First-principles data

We ran r2SCAN+rVV10 on CsKLi₂Te₂ in #99 and found that its first-neighbor distance r(Li–Te) is 2.85 Å, its first-neighbor distance r(K–Li) is 3.53 Å and its first-neighbor distance r(Cs–Te) is 3.75 Å.
We ran r2SCAN + spin-orbit coupling on BiGaO₂S in #99 and found that its undoped electrical conductivity over relaxation time at 900 K is 0.00019 ×10¹⁸ per Ω m s.
We ran MACE-MPA-0 (machine-learned potential) on Ti₈MoWIr₆ in #139 and found that its volume per atom is 15.2 A^3/atom.
We ran r2SCAN with HSE06 band edges on an As_Si center in α-quartz silica in #154 and found that its ε(+/0) − Ev is 4.21 eV, its Ec − ε(+/0) is 3.56 eV, its ε(0/-) − Ev is 4.51 eV and its Ec − ε(0/-) is 3.27 eV.
When SrPbO₃ (strontium plumbate) in #62 is calculated with r2SCAN+rVV10, the volume per atom is 15.7 A^3/atom. As measured, it has a volume of 14.54 Å³/atom (diffraction).
When hexagonal Co(0001) on top of InF₃(0001) is calculated with r2SCAN+rVV10 (remark: this method failed a lab check: work of separation), the interface separation energy is 0.833 J m-2.
When NbTe₄(100)/hexagonal CdSe(101̄0) is calculated with r2SCAN+rVV10 with HSE06 band edges (remark: this method failed a lab check: a barrier's change between two metals on one substrate), the n-type barrier height is 0.39 eV and the p-type barrier height is 1.07 eV.
When P-4m2 AlGaAs2(100) [zincblende (110)] on F-43m CdS(110) is calculated with r2SCAN+rVV10, the interface separation work (W_sep) is 1.64 J m-2, the shortest cross-interface distance d_min is 2.31 Å and the interface dipole is 0.09 eV.
When TaV₅Pt₂ in #115 is calculated with DFT (r2SCAN), the elastic shear modulus is 111 GPa, the elastic modulus is 284 GPa, the Poisson's ratio is 0.27, the mass per unit volume is 11.8 g/cm³, the bulk modulus is 209 GPa and the universal anisotropy factor AU is 0.32.
When LaVS4 in P21/m is calculated with r2SCAN+rVV10, the largest local moment is 1.67 μ_B, the magnetisation μ0M is 0.00 T and the energy by which FM order is favored over the best competing order is -22 meV per magnetic atom.
When Mg₃CdZn₂Se₆ in #8 is calculated with hybrid DFT (HSE06), the formation energy from the elements is -1.11 eV/atom.
We ran r2SCAN+rVV10 on Cs₂LiSbBr₆ in #225 and found that its me* is 0.52 m_e.
When Y₆FeSe₂ in #189 is calculated with DFT (r2SCAN), the D(EF) is 0.61 per eV per atom.
We ran DFT (r2SCAN) on AlBP₂ in #156 (+1% uniaxial strain along [11-20]) and found that its ⟨ε⊥⟩ is -0.165 %.
When Ga₄Al₃N₃Sb₄ in #160 is calculated with DFT (LDA), the computed band gap Eg is 0.00 eV.
When Zr₂MgAl in #47 is calculated with MS-B86bl, the D(E) averaged from about 0.2 eV below to about 0.2 eV above EF is 0.805 states/eV per atom and the Fermi-surface average of vF is 3.071 10⁵ m/s.